Computed values

| Compound | Space group | System | Theory | Volume [Å³/atom] | experimental value |
|---|---|---|---|---|---|
| YPtSn2 | Cmcm | - | DFT-r2SCAN | 23.7 | - |
| triclinic La₂Au₂S₅O | P1, #1 | - | DFT-PBEsol | 21.9 | - |
| orthorhombic Co₂MnNiB₂ | Fmm2, #42 | - | DFT-HSE06 | 9.2 | - |
| tetragonal La₃YIn₄ | P4/mmm, #123 | - | PET-OMat-S (machine-learned potential) | 29.9 | - |
| triclinic Pt₁₀SnGe | P-1, #2 | - | DFT-HSE06 | 15.5 | - |
| orthorhombic MoW₃Ir₂Ni₂ | Fmm2, #42 | - | optPBE-vdW | 14.5 | - |
| trigonal barium silicide | P-3m1, #164 | uniaxially strained by +2.4% along [0001] | PET-OMat-S (machine-learned potential) | 26.1 | unstrained BaSi2 (P-3m1): volume = 25.20 Å³/atom (diffraction) |
| CuGeO3 | P-1 | - | DFT-r2SCAN | 11.4 | CuGeO3 (Pmma): volume = 11.95 Å³/atom (diffraction) |
| cubic IrSbTe | P2₁3, #198 | - | DFT-r2SCAN | 22.3 | - |
| Ba10Bi7Sb3O30 | P-1 | - | DFT-r2SCAN | 16.1 | - |
| monoclinic SrGd₂F₈ | C2/m, #12 | - | DFT-r2SCAN | 13.7 | - |
| hexagonal Sc₃Hf₃FeBi₂ | P-62m, #189 | - | DFT-r2SCAN | 22.7 | - |